Within r2SCAN meta-GGA, ScSbO4 (I-4m2) is found to have a r2SCAN full-QHA average linear CTE at 300 K of 2.7 10⁻⁶/K, a proportion of the positive part of the thermal expansion coefficient α at 300 K cancelled by phonons with Grüneisen parameter γ < 0, from the r2SCAN functional of 31 % and a phonon thermal conductivity divided by linear expansion coefficient at 300 K from r2SCAN of 8.77 MW/m.
Within r2SCAN meta-GGA, HfSiO4 (I41/amd) is found to have a r2SCAN full-QHA average linear CTE at 300 K of 2.8 10⁻⁶/K and a proportion of the positive part of the thermal expansion coefficient α at 300 K cancelled by phonons with Grüneisen parameter γ < 0, from the r2SCAN functional of 15 %. In the lab, it shows a linear thermal expansion coefficient of 3.6 10⁻⁶/K (298 to 1573 K, XRD).